Within DFT-PBE, Pt2InAl [I4/mcm] (wavelength: 633, thickness: 10) is found to have a lowest of the three principal plasma energies of 6.20 eV, a spectral reflectance at 633 nm of 57 %, a Q_LSP (−ε′/ε″) at 633 nm of 0.30, a CIE L* of 81, an a* (redness/greenness) of -2 and a yellowness (b*) of 3.

SbPSe3 [R3m] was studied in r2SCAN+rVV10, where its enthalpy of formation equals -0.06 eV/atom.

Within DFT-PBEsol, tetragonal Al1 Ga1 Li2 Te4 [I4̄] is found to have a volume of 29.5 Å³/atom.

cubic Cs₂PbCl₆ (caesium hexachloroplumbate(IV)) [Fm3̄m] was studied in derived from G₀W₀@HSE06, where its G₀W₀ quasiparticle gap opening relative to HSE06 equals 1.40 eV.

orthorhombic Tl₃AsO₄ (thallous arsenate) [Imm2] was studied in DFT-r2SCAN, where its mass density equals 7.96 g/cm^3, its decomposition energy (negative if stable) equals 34 meV atom⁻¹ and its E_coh per atom equals 3.71 eV/atom.

Within DFT-r2SCAN, Cu2HgGeS4 [I-4] is found to have a volume of 19.9 Å³/atom. As measured, Cu2HgGeS4 (I-42m) has a volume of 19.84 Å³/atom (diffraction).

Within r2SCAN, from the Fermi surface, orthorhombic Pt2 Sc5 [Ibam] is found to have an average plasma frequency of 1.95 eV.

ZrFeNi4 [F-43m] was studied in DFT-r2SCAN, where its volume equals 12.6 Å³/atom.